Calculated properties

1. Co₃Mo (I4/mmm, no. 139): DFT-PBEsol volume 11.2 Å³ per atom [measured: Co3Mo (P63/mmc): volume 11.69 Å³/atom (diffraction)]
2. Ca₅GeP₂ (Cmce, no. 64): DFT-r2SCAN volume 27.4 Å³ per atom
3. Ba2CuAgO8 (P1): LC-ωPBE volume 14.9 Å³ per atom
4. AgKSe (P4/nmm, no. 129): DFT-r2SCAN volume 26.1 Å³ per atom [measured: volume 25.84 Å³/atom (diffraction)]
5. C₃₀H₂₂F₁₀N₂O₄ (P1̄, no. 2): r2SCAN+rVV10 volume 9.7 Å³ per atom
6. In₃P₂As (I4̄m2, no. 119): DFT-PBEsol volume 26.3 Å³ per atom
7. Cd₅OS₄ (I4̄m2, no. 119): MACE-MPA-0 (machine-learned potential) volume 24.0 Å³ per atom
8. RhCoTiSc (P4mm, no. 99): DFT-r2SCAN volume 15.1 Å³ per atom
9. Ag₃Pt (P6₃/mmc, no. 194), initial space group Cmcm: PET-OMAD-S (machine-learned potential) volume 17.7 Å³ per atom
10. NpBi₂AgO₈ (P1̄, no. 2): DFT-r2SCAN volume 14.9 Å³ per atom
11. FrICl2 (R-3m): r2SCAN+rVV10 volume 35.5 Å³ per atom
12. half-Heusler TiPtGe (F-43m), at 10 GPa: DFT-r2SCAN volume 16.7 Å³ per atom
13. Ag2(PF6)F2 (P-3m1): DFT-r2SCAN volume 13.9 Å³ per atom
14. Al₂NiPtIr₂ (P4mm, no. 99): HSEsol volume 12.9 Å³ per atom
15. Mn₆ZrSi₆ (P6/mmm, no. 191): DFT-r2SCAN volume 13.0 Å³ per atom
16. ordered Rb₀.₅K₀.₅As₃ (I422, no. 97): DFT-PBEsol volume 32.7 Å³ per atom
17. BaC2O5 (Pc): DFT-HSE06 volume 14.5 Å³ per atom
18. Pt9ZnGa2 (P4/mmm): DFT-r2SCAN volume 14.9 Å³ per atom
19. PdCa₂Se (R3̄m, no. 166): DFT-r2SCAN volume 25.8 Å³ per atom
20. Y5Sb4 (P63/mcm): r2SCAN+rVV10 volume 26.7 Å³ per atom
21. CoAg₆F₁₂ (P1̄, no. 2): r2SCAN+U volume 14.3 Å³ per atom
22. Ca2Au2Al (C2/c): DFT-r2SCAN volume 23.3 Å³ per atom
23. BiIn₃Se (P2₁/m, no. 11): DFT-PBEsol volume 29.0 Å³ per atom
24. wolframite-type TaGaO₄ (P2/c, no. 13), +1% isotropic strain within the (010) plane: DFT-HSE06 volume 10.7 Å³ per atom
25. AlFe₂Hf (Fm3̄m, no. 225): DFT-r2SCAN volume 13.3 Å³ per atom
26. ScS (P6₃/mmc, no. 194): r2SCAN+rVV10 volume 17.9 Å³ per atom [measured: ScS (Fm-3m): volume 17.23 Å³/atom (diffraction)]
27. KBiMn2Cl8 (P-1): r2SCAN+U+rVV10 volume 27.1 Å³ per atom
28. Zn₅RhNi₄ (P4/mmm, no. 123): DFT-r2SCAN volume 11.9 Å³ per atom
29. Sc2MnRh9 (P4/mmm): DFT-r2SCAN volume 14.4 Å³ per atom
30. Hg₄Mg₄TeSSe₆ (Cm, no. 8): DFT-PBEsol volume 27.8 Å³ per atom
31. PbSr₄Te₅ (I4/mmm, no. 139): PET-OMat-S (machine-learned potential) volume 37.6 Å³ per atom
32. Bi₂CeLi₃ (P3̄m1, no. 164), +0.75% isotropic strain within the (101̄0) plane: DFT-HSE06 volume 24.1 Å³ per atom [measured: unstrained Bi2CeLi3 (P-3m1): volume 23.63 Å³/atom (200 K, diffraction)]